Simulation summary

formula & space group & case & theory & remark & result & expt. \\
\hline
Zn$_{3}$(AsO$_{4}$)$_{2}$ & P2$_{1}$/c & N incorporated on the O sublattice, 4e position (0.18, 0.63, 0.75), grown under conditions most conducive to this defect & r2SCAN with HSE06 band edges & - & defect formation enthalpy with the Fermi energy at midgap 3.73 eV & - \\
Ca$_{2}$CN$_{2}$F$_{2}$ & P$\bar{3}$m1 & - & B1WC & - & computed energy band gap 5.40 eV & - \\
ordered ZnTe$_{0.5}$Se$_{0.5}$ & P3m1 & - & r2SCAN+rVV10 & - & largest phonon frequency in the Brillouin zone 239 1/cm; frequency of the highest longitudinal optical (LO) mode at the Γ point 239 1/cm; mean phonon frequency 140 1/cm; Debye temperature from the mean lattice vibrational frequency 268 K; widest gap in the phonon density of states 0 1/cm; E$_{ZPE}$ 26.0 meV per atom & - \\
Mg$_{2}$Rh$_{3}$Sb$_{2}$(01$\bar{1}$2) surface & R3m & half a layer of Mg termination above Mg and 2 Rh and, on the other side, half a layer of Mg termination above Rh & r2SCAN & - & average surface energy 1.27 J/m^2; mean tensile surface stress averaged over in-plane directions 0.7 N/m & - \\
W3Mo & Fm-3m & - & r2SCAN & doubtful & density of states N(E) averaged over approximately E$_{F}$ ± 0.4 eV 0.523 states/eV per atom & - \\
tetragonal Mg$_{2}$TiO$_{4}$ & - & Ti interstitial & HSE06 & further charges may be stable & (0/+) defect level above the top of the valence band 5.21 eV; (0/+) defect level below the bottom of the conduction band 0.02 eV & - \\
Y$_{4}$MnS$_{7}$ & Cm & - & HSE06 & - & computed energy band gap 1.79 eV & - \\
Li2O & Fm-3m & - & WC & - & atomic volume 8.2 Å³ per atom & volume = 8.26 Å³/atom (diffraction) \\
SrSO$_{4}$ & P2$_{1}$/c & - & HSE06 & - & computed direct band gap 8.02 eV; computed E$_{gap}$ with SO coupling 8.02 eV & - \\
Ni$_{3}$AgCu$_{4}$ & Pmm2 & - & LDA & doubtful: it includes the strain energy of another functional's geometry & E$_{f}$ 0.09 eV atom⁻¹ & - \\
tetragonal ZnIr5Mg2B2 & P4/mbm & - & r2SCAN & - & average QTAIM charge of Mg 1.66 e; average QTAIM charge of Ir -0.83 e; average QTAIM charge of Zn 0.46 e; average QTAIM charge of B 0.18 e & - \\
BaCuO$_{2}$(0 1 0) surface & Cmcm & Ba termination above 2 O & r2SCAN & - & E$_{surf}$ 0.64 J/m^2 & - \\
Ga$_{2}$GeO$_{4}$ & Ama2 & - & r2SCAN & signs depend on the cell's orientation & e$_{15}$ 0.00 C/m²; e$_{24}$ 0.49 C/m²; e$_{31}$ 0.47 C/m²; e$_{32}$ 0.67 C/m²; e$_{33}$ 0.47 C/m² & - \\
Mg2HfO4 & Fd-3m & at 600 K & r2SCAN & - & 50% quantile of the κ$_{L}$-weighted phonon frequency distribution for a 100 nm grain size 90 1/cm; 90% quantile of the κ$_{L}$-weighted phonon frequency distribution for a 100 nm grain size 309 1/cm & - \\
MgCd2ZnO4 & Imma & holes & r2SCAN + spin-orbit coupling & The undoped crystal's own electrons and holes change the coefficient by 10 μV/K or more up to 10¹⁸ per cm³ at 900 K, and the second set's often at heavier doping and lower temperature too. Those values hang on the gap, and on giving electrons and holes the same relaxation time. r2SCAN usually makes a gap too narrow. HSE06 gives these bands a gap of 1.92 eV & thermopower at room temperature for a doping level of 1e+18 cm⁻³ 692 μV/K; thermopower at room temperature for a doping level of 1e+19 cm⁻³ 495 μV/K; thermopower at room temperature for a doping level of 1e+20 cm⁻³ 304 μV/K; thermopower at room temperature for a doping level of 1e+21 cm⁻³ 139 μV/K & - \\
RbPdH$_{3}$ & P6$_{3}$/mmc & - & MACE-MPA-0 (machine-learned potential) & - & Hill-averaged shear modulus G$_{H}$ 13.09 GPa; aggregate Young's modulus Y (VRH) 33.85 GPa; single-crystal elastic constant C11 36.07 GPa; single-crystal elastic constant C12 14.20 GPa; single-crystal elastic constant C13 5.46 GPa; single-crystal elastic constant C33 161.1 GPa & - \\
HgZn3Te4 & I-42m & temperature: 300 & r2SCAN & - & max. principal κ$_{L}$ (300 K, BTE, r2SCAN) 2.95 W/m·K; mean κ$_{lat}$ at room temperature with no phonon–isotope scattering (r2SCAN phonon BTE) 2.88 W/m·K; fractional four-phonon contribution to the inverse lifetime of heat-carrying phonons at room temperature from Boltzmann transport theory at the r2SCAN level 21.6 %; phonon mean free path at 50% cumulative lattice thermal conductivity at room temperature (BTE, r2SCAN) 73.8 nm; r2SCAN phonon thermal conductivity in the a direction at room temperature from Boltzmann transport theory 2.95 W/m·K; lattice thermal conductivity along the b axis at room temperature (BTE, r2SCAN) 2.95 W/m·K & - \\
NaErS$_{2}$ & R$\bar{3}$m & interstitial H & HSE06 & 4f levels left out & (-/+) defect level above the top of the valence band 2.13 eV; (-/+) defect level below the bottom of the conduction band 1.12 eV & - \\
Ag$_{3}$Zn$_{2}$In$_{2}$ & P$\bar{1}$ & - & r2SCAN & - & partial DOS of Ag 4d states at E$_{F}$ per eV and Ag atom 0.038; partial DOS of Zn 3d states at E$_{F}$ per eV and Zn atom 0.007; partial DOS of In 5s states at E$_{F}$ per eV and In atom 0.079; partial DOS of In 5p states at E$_{F}$ per eV and In atom 0.40 & - \\
MgGeO$_{3}$ & P2$_{1}$/m & at T = 300 K & r2SCAN+rVV10 & - & median group speed of heat-carrying modes in the direction of best heat conduction 3.5 km s⁻¹; median lifetime of the phonons responsible for heat conduction along the easiest heat-flow direction 7.1 ps & - \\
CsRb3V4F12 & P63/mmc & - & HSE06 & - & computed direct band gap 3.66 eV; ρ$_{calc}$ 4.06 g cm⁻³; energy relative to the most stable decomposition products 31 meV per atom & - \\
Fe$_{5}$Pt$_{4}$ & I4/mmm & - & r2SCAN + spin-orbit coupling & - & spin-only magnetisation 1.58 T & - \\
Rh$_{3}$P$_{3}$I$_{5}$Br & P31m & - & rVV10 & - & single-crystal elastic constant C44 7.75 GPa; ν$_{VRH}$ 0.317 & - \\
Ca4MgSe5 & I4/m & - & r2SCAN+rVV10 & - & atomic volume 24.7 Å³ per atom & - \\